Task: give the experimental result for CuZn (β' (β-brass), CsCl type, Pm-3m, 2 atoms per cell, 298 K).
Answer: conventional cell volume 25.67 Å³

Q: What conventional cell volume has been measured for Be4B (P4/nmm, 10 atoms per cell, 295 K)?
A: 80.66 Å³.